| crystal | space group | theory | computed band gap [eV] | observed |
|---|---|---|---|---|
| cesium barium germanide Cs<sub>2</sub>BaGe<sub>4</sub> | #160 | HSE06 | 1.80 | - |
| Si3Ge5 | Pm | AM05 | 0.30 | - |
| sodium niobate (NaNbO<sub>3</sub>) | #38 | PBE0@PBE | 4.61 | NaNbO3 (Pbcm): optical gap 3.5 eV (at an unstated temperature, by electron energy-loss spectroscopy, on a polycrystal) |
| cesium silver yttrium chloride Cs<sub>2</sub>AgYCl<sub>6</sub> | #225 | HSE06 | 5.42 | - |